DFT results

| Formula | Space group | Case | Functional | Result | experimental value |
|---|---|---|---|---|---|
| Sn₄AgCu₂ | R3̄m | - | r2SCAN | energy above the ground-state hull 68 meV atom⁻¹; cohesive energy of the solid 3.32 eV/atom; density of states at the Fermi level 0.36 per eV per atom; band-structure Sommerfeld coefficient γ_band 5.95 mJ/(mol K²); density 7.89 g/cm³; heat of formation with spin-orbit effects included 0.070 eV/atom | - |
| Co₂RuMgC | P4/mmm | - | PBEsol+DMFT | Sommerfeld coefficient γ 28.465 mJ/(mol K²) | - |
| CaIrZnSn | Amm2 | - | r2SCAN | energy above the ground-state hull 49 meV atom⁻¹; cohesive energy of the solid 3.99 eV/atom; density of states at the Fermi level 0.47 per eV per atom; band-structure Sommerfeld coefficient γ_band 4.40 mJ/(mol K²); density 8.34 g/cm³; heat of formation with spin-orbit effects included -0.489 eV/atom | - |
| TiTaGaN | P-6m2 | - | r2SCAN | energy above the ground-state hull 106 meV atom⁻¹; cohesive energy of the solid 6.09 eV/atom; density of states at the Fermi level 0.48 per eV per atom; band-structure Sommerfeld coefficient γ_band 4.52 mJ/(mol K²); density 9.76 g/cm³; heat of formation with spin-orbit effects included -1.026 eV/atom | - |
| V2ReS6 | Cm | +1.5% uniaxial strain along [010] | PBEsol+DMFT | Sommerfeld coefficient γ 10.071 mJ/(mol K²) | - |
| Mg8Au3Sn2 | Cmmm | - | r2SCAN | energy above the ground-state hull 61 meV atom⁻¹; cohesive energy of the solid 2.71 eV/atom; density of states at the Fermi level 0.23 per eV per atom; band-structure Sommerfeld coefficient γ_band 7.0 mJ/(mol K²); density 5.87 g/cm³; heat of formation with spin-orbit effects included -0.379 eV/atom | - |
| Ga₂Rh₅Si | Pbam | - | r2SCAN | energy above the ground-state hull 0.0 meV atom⁻¹; cohesive energy of the solid 5.37 eV/atom; density of states at the Fermi level 0.42 per eV per atom; band-structure Sommerfeld coefficient γ_band 7.84 mJ/(mol K²); density 10.52 g/cm³ | - |
| L12 Al₃Ti | - | - | r2SCAN | αV/3 (300 K) 10.75 10⁻⁶/K; Gruneisen gamma at room temperature 1.573; Cp at room temperature 90.00 J/(mol K); entropy S at T = 298.15 K 88.36 J/(mol K) | Al3Ti (γ, I4/mmm): standard entropy = 94.6 J/(mol K) (298 K); Al3Ti (I4/mmm): linear thermal expansion coefficient = 10.65 10⁻⁶/K (293 to 1143 K), heat capacity = 90.48 J/(mol K) (powder, 298.15 K, adiabatic calorimetry) |
| Zn₄CuIr | Cmcm | - | r2SCAN | energy above the ground-state hull 45 meV atom⁻¹; cohesive energy of the solid 3.00 eV/atom; density of states at the Fermi level 0.22 per eV per atom; band-structure Sommerfeld coefficient γ_band 3.12 mJ/(mol K²); density 10.8 g/cm³; heat of formation with spin-orbit effects included -0.177 eV/atom | - |
| Hg-1223 (HgCu₃Ca₂Ba₂O₈) | - | - | r2SCAN | vibrational entropy at 50 K 40 J/(mol K); vibrational entropy at 100 K 125 J/(mol K); vibrational entropy at 200 K 290 J/(mol K); vibrational entropy at 298 K 416 J/(mol K); vibrational entropy at 600 K 670 J/(mol K); vibrational entropy at 1000 K 869 J/(mol K) | - |
| Ba2In2Bi5 | P4/mmm | - | r2SCAN+rVV10 | energy above the ground-state hull 62 meV atom⁻¹; cohesive energy of the solid 3.01 eV/atom; density of states at the Fermi level 0.58 per eV per atom; band-structure Sommerfeld coefficient γ_band 12.24 mJ/(mol K²); density 8.51 g/cm³; heat of formation with spin-orbit effects included -0.523 eV/atom | - |
| open-framework Si (Si24) | - | - | r2SCAN | constant-volume heat capacity at 50 K 0.28 k_B per atom; constant-volume heat capacity at 100 K 0.89 k_B per atom; constant-volume heat capacity at 200 K 1.89 k_B per atom; constant-volume heat capacity at 298 K 2.38 k_B per atom; constant-volume heat capacity at 600 K 2.81 k_B per atom; constant-volume heat capacity at 1000 K 2.93 k_B per atom | Si (cubic, Fd-3m): heat capacity = 20 J/(mol K) (single crystal) |